Simulation summary

When B8Cd12Ge17O58 (P-4) is measured, the volume is 11.02 Å³/atom (293 K, diffraction). revTPSS gives B8Cd12Ge17O58 (P-4) a V/N of 11.3 Å^3/atom. r2SCAN, at 300 K with vibrations gives Fe3P (I-4) a V/N of 11.5 Å^3/atom. r2SCAN+rVV10+SOC predicts that Br2PtTe (P2_1/m) has a V/N of 28.6 Å^3/atom. DFT (r2SCAN) predicts that Ce3N2Te2 (C2/m) has a V/N of 24.8 Å^3/atom. As measured, Zn3(AsO4)2 (P21/c) has a volume of 11.87 Å³/atom (diffraction). DFT (r2SCAN) predicts that Zn3(AsO4)2 (C2/c) has a V/N of 13.4 Å^3/atom. DFT (PBEsol) predicts that B2Co2Mo (I4/mmm) has a V/N of 9.1 Å^3/atom. r2SCAN+rVV10 predicts that BaGa5Y4 (Pmma) has a V/N of 25.9 Å^3/atom. DFT (r2SCAN) gives B2CPd2Sr (I4/mmm) a V/N of 13.4 Å^3/atom. hybrid DFT (HSE06) predicts that GaN3Sc2 (C2/c) has a V/N of 10.7 Å^3/atom. DFT (r2SCAN) gives ordered Hf2Sn0.5Si0.5 (P4/mcc) a V/N of 20.3 Å^3/atom. DFT (PBEsol) predicts that CdAlSbSe (R3m) (-3.6% biaxial strain in the (0001) plane) has a V/N of 27.2 Å^3/atom. DFT (r2SCAN) predicts that Ba2NiPt4Sn3 (P-4m2) has a V/N of 23.2 Å^3/atom. DFT (r2SCAN) gives Ca3O4Sn (P2_1/m) a V/N of 15.0 Å^3/atom. SCAN+rVV10 gives Ca2CdO3 (Immm) a V/N of 13.4 Å^3/atom. SevenNet-0+D3(BJ) (machine-learned potential) gives B2C8CuN8 (C2/m) a V/N of 14.6 Å^3/atom. EAM (force field) predicts that AgPt4 (C2/m) has a V/N of 15.2 Å^3/atom.